First-principles data

Crystal  Symmetry  System  Functional  Remark  Result  experimental value
MgLaZnIn$_2$  I$\bar{4}$m2  -  PET-OMat-S (machine-learned potential)  -  lowest ω$_{opt}$(Γ) (< 0 if imaginary) 40.82 cm⁻¹  -
RbMnPuCl₆  P3̄1c, #163  -  r2SCAN+U  -  largest magnetic moment from the spin density integrated over an atomic sphere 4.71 μ_B  -
YFe3Co2  P6/mmm  -  r2SCAN meta-GGA  -  incompressibility 137 GPa  -
rhombohedral germanium telluride  -  substitutional As on the Ge site (As$_{Ge}$)  r2SCAN+rVV10 with HSE06 band edges  -  (+/0) CTL above the VBM 0.58 eV; (+/0) CTL below the CBM 0.14 eV  -
Lu8Si5C  I-4  -  r2SCAN meta-GGA  without LO-TO splitting  maximum zone-center phonon frequency (no LO-TO splitting) 400 cm⁻¹  -
Ca$_3$MgO$_4$  Cmmm  substitutional Tb on the Ca site (Tb$_{Ca}$), site 4f at 0.25 0.25 0.5, in the growth that favours it most  r2SCAN with HSE06 band edges  further charges may be stable  E$_{form}$ (E$_F$ at midgap) -1.43 eV  -
molybdenum sulfide selenide  P$\bar{6}$m2  substitutional Re on the Mo site (Re$_{Mo}$), site 1d at 1/3 2/3 0.5, in the growth that favours it most  r2SCAN+rVV10 with HSE06 band edges  further charges may be stable  charge-state +1 formation energy (E$_F$ at the VB maximum) -0.35 eV; charge-state 0 formation energy (E$_F$ at the VB maximum) 0.58 eV  -
MgGa$_6$Al  P4/mmm  -  r2SCAN meta-GGA  -  PDOS(E$_F$) of gallium 4s orbitals per eV per atom of Ga 0.10; PDOS(E$_F$) of gallium 4p orbitals per eV per atom of Ga 0.25; PDOS(E$_F$) of aluminum 3p orbitals per eV per atom of Al 0.19  -
Ba$_2$Ag$_3$In$_5$  Ibam  -  r2SCAN meta-GGA  -  DOS at E$_F$ 0.50 per eV per atom  -
CaO  F-43m  -  OFR2  -  volume per atom 17.5 Å^3/atom  CaO (Fm-3m): volume 13.97 Å³/atom (293 K, diffraction)
KBaSeCl  P4/mmm  -  PET-OMAD-S (machine-learned potential)  -  lowest ω$_{opt}$(Γ) (< 0 if imaginary) 58.86 cm⁻¹; direction-averaged lattice contribution to the thermal conductivity at 300 K 2.692 W/mK; phonon thermal conductivity perpendicular to the c-axis at 300 K 2.962 W/mK; lattice thermal conductivity in the c direction at 300 K 2.152 W/mK; average κ$_L$ at 300 K (isotopically pure) 2.714 W/mK  -
Hf5Si4  P41212  Ti substituting for Hf (6-fold site), 1 in 20  HSE06 hybrid DFT  -  substitutional energy -0.14 eV  -
ordered Hf$_{0.5}$Zr$_{0.5}$O$_2$  I4$_1$/a  n-type conduction  r2SCAN with spin–orbit coupling  -  Seebeck coefficient at 600 K and a carrier concentration of 1e+18 cm⁻³ -643 uV/K; Seebeck coefficient at 600 K and a carrier concentration of 1e+19 cm⁻³ -447 uV/K; Seebeck coefficient at 600 K and a carrier concentration of 1e+20 cm⁻³ -265 uV/K; Seebeck coefficient at 600 K and a carrier concentration of 1e+21 cm⁻³ -149 uV/K  -
TlCu$_6$O$_8$Cl  Fm$\bar{3}$m  -  r2SCAN meta-GGA  -  magnetization 0.12 T; P(E$_F$) 75 %  -
BaV$_2$O$_5$  C2/m  -  r2SCAN meta-GGA  -  average distance from the V site to its first coordination shell 1.938 Å  -
Cu$_4$Au$_4$Zn$_3$  Immm  -  r2SCAN meta-GGA  -  Im ε$_{inter}$ at ħω = 0.5 eV 81; Im ε$_{inter}$ at ħω = 0.75 eV 37; Im ε$_{inter}$ at ħω = 1 eV 16; Im ε$_{inter}$ at ħω = 1.25 eV 14; Im ε$_{inter}$ at ħω = 1.5 eV 6.7; Im ε$_{inter}$ at ħω = 2 eV 4.7  -
Pd$_8$In$_2$Ge  Immm  -  r2SCAN meta-GGA  -  germanium 4s occupation number per atom 1.4; occupied Ge 4s band centre relative to E$_F$ -9.42 eV; germanium 4p occupation number per atom 2.6; occupied Ge 4p band centre relative to E$_F$ -4.15 eV  -
C$_4$O$_2$S$_4$  P2$_1$/c  -  HSE06+D3  -  volume per atom 18.0 Å^3/atom  volume 17.27 Å³/atom (293 K, diffraction)
Ga$_3$P$_2$As  Pmn2$_1$  -  r2SCAN meta-GGA  -  lowest ω$_{opt}$(Γ) (< 0 if imaginary) 68.85 cm⁻¹; direction-averaged lattice contribution to the thermal conductivity at 300 K 39.82 W/mK; average κ$_L$ at 300 K (isotopically pure) 41.07 W/mK  -
zinc blende mercury selenide  F$\bar{4}$3m  n-type conduction  r2SCAN with spin–orbit coupling  The undoped crystal's own electrons and holes change the coefficient by 10 μV/K or more up to 10¹⁸ per cm³ at 300 K, up to 10¹⁹ at 600 K and up to 10¹⁹ at 900 K, and the second set's often at heavier doping and lower temperature too. Those values hang on the overlap, and on giving electrons and holes the same relaxation time. r2SCAN can close a real gap. HSE06 gives these bands no gap  Seebeck coefficient at 900 K and a carrier concentration of 1e+18 cm⁻³ -37 uV/K; Seebeck coefficient at 900 K and a carrier concentration of 1e+19 cm⁻³ -57 uV/K; Seebeck coefficient at 900 K and a carrier concentration of 1e+20 cm⁻³ -71 uV/K  -
Sc$_6$FeGe$_2$  P$\bar{6}$2m  -  r2SCAN meta-GGA  -  magnetic moment at the Fe site -2.43 μ_B  -
ZnGe$_2$O$_5$  C2/c  -  HSE06 hybrid DFT  -  calculated minimum direct band gap 3.979 eV  -
ordered Mg$_{0.5}$Cd$_{0.5}$O  I$\bar{4}$2d  -  r2SCAN meta-GGA  -  calculated minimum direct band gap 1.667 eV  -
stannite-type CZTS  -  substitutional Hg on the Zn site (Hg$_{Zn}$), 1 in 4  BEEF-vdW  -  calculated highest occupied to lowest unoccupied eigenvalue gap 0.090 eV  -
Ge$_2$TeS$_2$  Cc  n-type conduction  r2SCAN with spin–orbit coupling  -  peak thermoelectric power factor per relaxation time at 300 K 12 ×10¹⁰ W/(m K² s); peak thermoelectric power factor per relaxation time at 600 K 27 ×10¹⁰ W/(m K² s); peak thermoelectric power factor per relaxation time at 900 K 37 ×10¹⁰ W/(m K² s)  -
diniobium carbide  P$\bar{3}$m1  (0001) face  r2SCAN meta-GGA  -  specific surface energy 2.62 J/m2  -
Ca$_3$La$_2$Mg$_4$  P$\bar{3}$m1  -  r2SCAN meta-GGA  -  elastic shear modulus 15.0 GPa; Young modulus 38.2 GPa; Poisson ratio (ν) 0.27; ρ$_{calc}$ 2.78 g/cm³; bulk modulus (K) 27.9 GPa; A$_U$ 2.6  -
BaSrTi$_2$O$_6$(100) [perovskite (110)] grown on ilmenite-type CaSnO$_3$(10$\bar{1}$4)  -  -  r2SCAN+rVV10  -  W$_{sep}$ 1.63 J/m2; shortest nearest-neighbor distance across the interface 1.97 Å; potential step due to the interface dipole -0.50 eV  -
CsAgCdO$_2$  C2/m  -  MACE-MPA-0 (machine-learned potential)  -  incompressibility 24 GPa  -
Tm5S7  C2/m  -  r2SCAN meta-GGA  -  ρ$_{calc}$ 6.82 g/cm³; formation energy ΔE$_{cp}$ relative to the most competing phases 6 meV atom⁻¹; electronic density of states at the Fermi level N(E$_F$) 0.11 per eV per atom  -
Ca$_8$Zr$_3$RuO$_{16}$  C2/m  -  r2SCAN meta-GGA  the magnetic order is undecided  largest local moment 1.15 μ_B; magnetization 0.06 T; energy gain of the FM state over the most stable alternative spin configuration -1 meV per magnetic atom  -
FrNa$_2$PS$_4$  I$\bar{4}$2m  -  HSE06 hybrid DFT  -  calculated direct band gap 3.82 eV; calculated SOC-corrected band gap 3.71 eV; calculated E$_g$^dir (with SOC) 3.81 eV  -